Crystal, Symmetry, Case, measured, Functional, Volume [Å³/atom]
HfNb5C4, C2/m, -, -, r²SCAN, 13.4
Rb3K2LiSb2, R-3m, -, -, HSE06, 40.1
PbMg5Se4Te2, P3m1, -, -, PBEsol, 30.3
TaCrB4, P6/mmm, -, -, r²SCAN, 8.6
PbS2, Pa-3, -, -, rev-vdW-DF2, 28.4
Rb2Pt3S4, Fmmm, -, volume = 25.59 Å³/atom (diffraction), SevenNet-0 (machine-learned potential), 27.0
AgPdSn2, P4/mmm, -, -, BLYP, 23.2
Cd6SeTe5, P3m1, -, -, r²SCAN, 34.2
AcTeF, P-6m2, -, -, r2SCAN+rVV10, 26.3
C11H10N2O2, Cc, -, -, r2SCAN+rVV10, 9.3
KNaSr2Cl6, R3, biaxially strained by -0.8% in the (10-10) plane, -, PET-OMAD-S (machine-learned potential), 30.2
Ca8Cu3In4N5, Immm, -, -, r²SCAN, 19.5
MgAg2Au, I-4m2, -, -, r²SCAN, 17.4
Cs2PaS3, C2/m, -, -, r2SCAN+rVV10, 32.9
SnGeS4, P21, -, -, rev-vdW-DF2, 26.5
V3W2Ru, P4/mmm, -, -, r²SCAN, 14.1